DFT results

Formula; Space group; System; experiment; Method; Remark; Result
CuGaCl2I2; P1, triclinic; Te_Cl defect (site 1 of 2), 1/12 substitution; -; GW (G0W0 from r²SCAN); -; "calculated width of the largest electronic gap close to EF 1.925 eV; calculated HOMO-LUMO energy gap ΔEHL 1.733 eV"
InSbSSe2; -; neutral V_Se defect (next to 3 Sb) in a sheet, 35 atoms/cell; -; HSE06; -; "calculated width of the largest electronic gap close to EF 1.222 eV; calculated HOMO-LUMO energy gap ΔEHL 1.222 eV"
Ba2Sr2Ge2AsSe7; P1, triclinic; intermediate pair; -; r2SCAN; -; "calculated width of the largest electronic gap close to EF 0.871 eV; calculated HOMO-LUMO energy gap ΔEHL 0.871 eV"
ZrSnS2Se2; P3m1, trigonal; -; -; vdW-DF-cx; -; "calculated width of the largest electronic gap close to EF 0.539 eV; calculated HOMO-LUMO energy gap ΔEHL 0.539 eV"
Sr2PtH4; I4/mmm, tetragonal; -; -; PBEsol; -; "calculated width of the largest electronic gap close to EF 1.085 eV; calculated HOMO-LUMO energy gap ΔEHL 1.085 eV"
In6P5As; P-4m2, tetragonal; Sb_P defect (site 2 of 3), 1/10 substitution; -; HSE06; -; "calculated width of the largest electronic gap close to EF 0.993 eV; calculated HOMO-LUMO energy gap ΔEHL 0.993 eV"
zinc cyanamide; C2, monoclinic; Zr_Zn defect, 1/8 substitution; undoped ZnCN2 (I-42d): band gap 4.32 eV (indirect gap); DD-PBE0; -; "calculated width of the largest electronic gap close to EF 3.279 eV; calculated HOMO-LUMO energy gap ΔEHL 3.279 eV"
KNaPdSe2; Cmc21, orthorhombic; Fe_Pd defect, 1/6 substitution; -; r2SCAN; -; "calculated width of the largest electronic gap close to EF 0.784 eV; calculated HOMO-LUMO energy gap ΔEHL 0.784 eV"
WMo3S2Se6; Pm; neutral S vacancy (next to 1 Mo and 2 W), 24-atom cell; -; r²SCAN+rVV10; -; "calculated width of the largest electronic gap close to EF 0.422 eV; calculated HOMO-LUMO energy gap ΔEHL 0.422 eV"
Cd2SPo; I-42d, tetragonal; Se_Po defect, 1/8 substitution; -; r²SCANh; -; "calculated width of the largest electronic gap close to EF 0.947 eV; calculated HOMO-LUMO energy gap ΔEHL 0.947 eV"
BeZn4S3Te2; R3m, rhombohedral; Ag_Zn defect (site 3 of 4), 25% Ag-doped; -; HSE06; doubtful; calculated width of the largest electronic gap close to EF 0.844 eV
SrZrGe2O7; C2; -; -; AM05; -; "calculated width of the largest electronic gap close to EF 4.101 eV; calculated HOMO-LUMO energy gap ΔEHL 4.101 eV"
BaH4P2O8; Pccn, orthorhombic; neutral V_H defect (site 2 of 2), 60 atoms/cell; -; DD-PBE0; doubtful; calculated width of the largest electronic gap close to EF 5.065 eV
ordered Cd0.8Zn0.2S0.8Te0.2; R3m, rhombohedral; -; -; HSEsol; -; "calculated width of the largest electronic gap close to EF 0.474 eV; calculated HOMO-LUMO energy gap ΔEHL 0.474 eV"
ilmenite-type calcium stannate; -; Bi_Sn defect, 1/8 substitution; undoped CaSnO3 (R-3): band gap 4.4 eV (powder, optical absorption); HSE06; doubtful; calculated width of the largest electronic gap close to EF 1.810 eV
scheelite-type lithium scandium tetrafluoride; -; -; -; r²SCANh; -; "calculated width of the largest electronic gap close to EF 8.263 eV; calculated HOMO-LUMO energy gap ΔEHL 8.263 eV"